DFT results

Within r²SCAN, rhombohedral InSb₂Te₄ [R3̄m, #166] is found to have a resistivity at 300 K (a) of 230 μΩ cm and a resistivity at 300 K (c) of 390 μΩ cm.
Within TM, rutile-type MgH₂ (at 3 GPa) is found to have a volume of 9.3 Å³ per atom. Experimentally, MgH2 (P42/mnm) at ambient pressure has a volume of 10.27 Å³/atom (diffraction).
Within r²SCAN, hexagonal NdZn₅ [P6/mmm, #191] is found to have a plasma frequency of 4.54 eV, a rms Fermi velocity of 6.45 ×10⁵ m/s, a resistivity times mean free path of 16.3 ×10⁻¹⁶ Ω m², a lowest plasma frequency of 4.25 eV, a highest plasma frequency of 5.06 eV and a resistivity times mean free path along best axis of 13.9 ×10⁻¹⁶ Ω m².
A magnesium-on-zinc substitution in cubic YScAgZn [F4̄3m, #216] (site fraction 1/8) was studied in r²SCAN, where its density of states within about 0.4 eV of the Fermi level equals 0.792 states/eV per atom.